Simulation summary

r²SCAN predicts that hcp Zn (at 12 GPa) (remark: doubtful) has an average Fermi velocity of 15.03 10⁵ m/s.
HSE gives SbSeI (Pnma) a calculated Eg of 2.01 eV. Experimentally, it has a band gap of 1.7 eV.
r²SCAN+U predicts that Fe₂O₃ (P4₂/ncm) has a max. atomic moment of 3.60 μB, a saturation magnetic polarisation Js of 0.00 T and an energy gain of the FM state over the most stable alternative spin configuration of -364 meV per magnetic atom. In the lab, Fe2O3 (α, R-3c) shows an ordered moment of 4.9 μB (for Fe, 4.2 K). In the lab, Fe2O3 (γ (maghemite)) shows a saturation magnetisation of 0.52 T (saturation).
HSE gives LaZnAsTe (R3m) a calculated direct gap Eg^dir of 1.21 eV.
DFT-LDA gives TaWMo2 (Cmm2) a calculated Eg of 0.00 eV.
HSE predicts that ScTlTe₂ (R-3m) has a calculated Eg of 0.53 eV.
GGA-PBEsol gives AgCs₂SbCl₆ double perovskite (Fm-3m) an electron effective mass of 0.35 m0.
r²SCAN+D4 predicts that CNCl₃ (P2₁2₁2₁) has an enthalpy of formation of 0.04 eV per atom.
r²SCAN predicts that Re2Co2BeSi (Cmcm) has a net magnetic moment μ of 0.00 μ_B/atom.
GGA-PBEsol predicts that zinc-blende SiGe has an average κL at 300 K of 106.9 W m⁻¹ K⁻¹ and a directionally averaged lattice thermal conductivity at 300 K without isotope scattering of 146.2 W m⁻¹ K⁻¹.
GGA-PBEsol predicts that Si₂N₂O (Cmc2₁) has an a of 8.931 Å, a lattice parameter b of 5.521 Å, a unit-cell edge length c of 4.868 Å, a crystallographic density Dx of 2.773 g/cc, a ⟨dNN⟩ of 1.671 Å and a shortest Si–neighbor distance in the first coordination shell of 1.633 Å. In experiments on it, a = 8.843, b = 5.473, c = 4.835 Å (on the paper's own axes) and the density is 2.84 g/cm³ (sinoite, calculated from X-ray cell).
r²SCAN+rVV10 predicts that BiIn₄AgNa (P4/mmm) has a crystallographic density Dx of 7.40 g/cc, an energy relative to competing phases of 42 meV/atom, a cohesive energy Ec of 2.60 eV per atom and a Fermi-level density of states of 0.38 per eV per atom.
DFT-LDA gives cassiterite (SnO₂) (+2.25% biaxial strain in the (001) plane) a reciprocal of the direction-averaged inverse hole effective mass of 1.498 m0, a strain energy of 11.07 meV/atom and a ⟨σ∥⟩ (tension positive) of 6.468 GPa.
PBEsol on HSE06 bands with spin–orbit coupling predicts that AlScYN₃ (P3m1) (-2% biaxial strain in the (0001) plane) has an electron mobility averaged over all directions at 300 K of 522.0 cm2/V·s, an electron mobility μn (avg. in strained plane, T = 300 K) of 523.5 cm2/V·s, an electron mobility perpendicular to the strained plane at 300 K of 519.1 cm2/V·s, a hole mobility at 300 K averaged over x, y and z of 304.9 cm2/V·s, a mean in-plane hole mobility at 300 K (plane of strain) of 197.7 cm2/V·s and a hole drift mobility perpendicular to the plane of strain (T = 300 K) of 519.4 cm2/V·s.
GGA-PBEsol gives GeSi3 (P-4m2) (+1.5% shear strain between [110] and [001]) a strain energy of 1.022 meV/atom and a shearing stress of 1.058 GPa.
GGA-PBE gives Y2ScAlO6 (Fm-3m) (at 20 GPa) a calculated Eg of 2.72 eV.
GGA-PBE gives NaNCO (R3m) a reciprocal of the direction-averaged inverse hole effective mass of 2.399 m0.
r²SCAN predicts that Ga₄ZnAs₄Te (Imm2) has an atomic volume of 23.8 Å^3/atom.
r²SCAN predicts that Pd2AuIn (I4/mmm) has an atomic volume of 16.7 Å^3/atom.
GGA-PBE predicts that copper at the zinc position in ZnMgO₂ (P-4m2) (1 in 8) has an a of 3.271 Å, a unit-cell edge length c of 4.581 Å, a doped-site bond distance d_avg, averaged over the 4 nearest neighbours of 2.017 Å and a change in cell volume per atom of -0.127 %.
r²SCAN predicts that CrOs₂Ge (Fm-3m) has a net magnetic moment μ of 0.00 μ_B/atom.
r²SCAN with the coupling to phonons gives Os₄TcNb₄Y (P4/mmm) a r2SCAN Sommerfeld coefficient of 23.10 mJ/(mol K²).
GGA-PBEsol predicts that Tl₃CO₃Cl (Cm) has a crystallographic density Dx of 7.03 g/cc.
r²SCAN predicts that TaHfAcO₆ (P312) has a net magnetic moment μ of 0.00 μ_B/atom.
r²SCAN0 gives AlTlRb₂F₆ (Fm-3m) a calculated direct gap Eg^dir of 7.71 eV, a crystallographic density Dx of 4.95 g/cc and an energy relative to competing phases of 17 meV/atom.
rev-vdW-DF2 gives PmO₄N (Pmmn) an atomic volume of 12.1 Å^3/atom.
r²SCAN+rVV10 predicts that UCuBa₂O₆ (I4/m) has a bulk elastic modulus of 113 GPa.
r²SCAN gives Rb2MnBr6 (Fm-3m) a magnetization μ_0M (r2SCAN) of 0.00 T.
r²SCAN gives ScCo₂Cu₃O₈ (R-3m) a crystallographic density Dx of 5.49 g/cc, an energy relative to competing phases of 123 meV/atom, a cohesive energy Ec of 4.80 eV per atom and a Fermi-level density of states of 0.53 per eV per atom.
GGA-PBEsol predicts that B2 CoAl (Pm-3m) has an a of 2.823 Å, a crystallographic density Dx of 6.343 g/cc, a ⟨dNN⟩ of 2.445 Å, a shortest Al–neighbor distance in the first coordination shell of 2.445 Å and a longest Al–X distance (X = first-shell neighbor) of 2.445 Å. When it is measured, a = 2.857 Å (CsCl type) and the density is 6.14 g/cm³ (B2, from lattice parameters).
an optimally tuned hybrid with spin-orbit coupling predicts that CuLaS₂ (P2₁/c) has a calculated Eg of 2.34 eV.
PBE+D3(BJ) predicts that HfSeTe (R3m) (remark: doubtful) has a DOS within ~0.2 eV of EF of 0.273 states/eV per atom.